Simulation summary

* S<sub>4</sub>Se<sub>2</sub>Sn<sub>3</sub> [C2/m], two-dimensional structure, 2 layers: r2SCAN+D3(BJ) cleavage energy 0.29 J/m^2
* N<sub>22</sub>Nb<sub>3</sub>Si<sub>8</sub>Ti<sub>2</sub>W<sub>5</sub> [P-6m2]: r2SCAN, for the best-conducting or the mean polarisation (remark: above a zero of ε1 at 0.53 eV that is too damped to count) E<sub>pl</sub> of the lowest plasmon mode (best-conducting or average polarization) 16.76 eV
* CeCs<sub>3</sub>Er<sub>3</sub>Se<sub>8</sub> [R-3m]: r2SCAN+rVV10 shifted to the HSE06 gap (remark: 4f levels left out) calculated absorption onset energy minus bandgap 0.37 eV, absorption threshold for vertical transitions at α = 10 μm⁻¹ 2.54 eV, direct absorption coefficient at 589 nm 0.24 per μm, photovoltaic efficiency limit of a 0.5 μm film from direct optical transitions 15.4 %
* Br<sub>4</sub>NaTl [Cmcm]: r2SCAN+rVV10 nearest-neighbour Tl–Br distance 2.56 angstrom, nearest-neighbour Na–Br distance 2.91 angstrom
* CoSn<sub>2</sub> [I4/mcm]: r2SCAN (ρλ)_max (worst transport axis) 22.3 ×10⁻¹⁶ Ω m²
* Cu2AlCrO4 [P-3m1]: r2SCAN+U calculated E<sub>g</sub> 2.31 eV [lab value: Cu2AlCrO4 (alloy, R-3m): smallest direct gap 3.17 eV (film, transmittance)]
* C<sub>2</sub>Ge<sub>6</sub>PbSi<sub>7</sub> [Imm2], +0.8% uniaxial strain along [001]: r2SCAN lowest zone-centre optic mode frequency (negative when imaginary) 35.32 cm⁻¹
* grossite (Al<sub>4</sub>CaO<sub>7</sub>), Cl<sub>O</sub>, site 8f at 0.12 0.25 0.65, in the growth that favours it most: r2SCAN with HSE06 band edges defect formation energy at mid-gap 1.69 eV
* AsCdInS [R3m], As<sub>S</sub>, in the growth that favours it most: r2SCAN+rVV10 with HSE06 band edges formation energy in the +1 charge state with the Fermi level at the valence band maximum 1.60 eV, formation energy in the 0 charge state with the Fermi level at the valence band maximum 0.80 eV, formation energy in the -1 charge state with the Fermi level at the valence band maximum 0.84 eV
* Pt(111) on a Si<sub>3</sub>N<sub>4</sub>(0001) (β-silicon nitride type) substrate: r2SCAN+rVV10 with HSE06 band edges Schottky barrier to the conduction band 4.17 eV
* B<sub>2</sub>K<sub>2</sub>NpO<sub>6</sub> [R-3m]: HSE06 calculated E<sub>g</sub> 3.73 eV
* VCoNiRh [Pmmm]: r2SCAN stiffness matrix element C<sub>11</sub> 287 GPa, stiffness matrix element C<sub>12</sub> 164 GPa, stiffness matrix element C<sub>13</sub> 165 GPa, stiffness matrix element C<sub>22</sub> 364 GPa, stiffness matrix element C<sub>23</sub> 152 GPa, stiffness matrix element C<sub>33</sub> 337 GPa
* P<sub>3</sub>PaSr<sub>2</sub> [C2/m]: r2SCAN + spin-orbit coupling magnitude of the valence-band spin splitting 0.00 meV, spin-splitting coefficient α<sub>VB</sub> 0.00 eV Å, spin-splitting energy ΔE (CB) 0.00 meV, k-linear conduction-band spin-splitting coefficient 0.00 eV Å
* AlMgS<sub>4</sub>Ti [Imma]: r2SCAN hydrostatic pressure coefficient of the energy gap -25.2 meV/GPa, calculated hydrostatic deformation potential of the gap (dE_g/dlnV) 2.11 eV, calculated volume deformation potential of the minimum direct band gap 1.25 eV, logarithmic volume derivative of the magnetic moment 0.39, bulk modulus of elasticity 83.6 GPa
* RhSnY [Pnma]: r2SCAN orbital-resolved DOS at E<sub>F</sub> for Y 4d (eV⁻¹ per Y atom) 0.54, orbital-resolved DOS at E<sub>F</sub> for Rh 4d (eV⁻¹ per Rh atom) 0.50, orbital-resolved DOS at E<sub>F</sub> for Sn 5s (eV⁻¹ per Sn atom) 0.026, orbital-resolved DOS at E<sub>F</sub> for Sn 5p (eV⁻¹ per Sn atom) 0.40
* CoSn<sub>3</sub>Te [P2<sub>1</sub>]: r2SCAN+rVV10 stiffness matrix element C<sub>44</sub> 40.9 GPa, stiffness matrix element C<sub>55</sub> 37.4 GPa, stiffness matrix element C<sub>66</sub> 31.9 GPa, stiffness matrix element C<sub>15</sub> 8.1 GPa, stiffness matrix element C<sub>35</sub> -3.3 GPa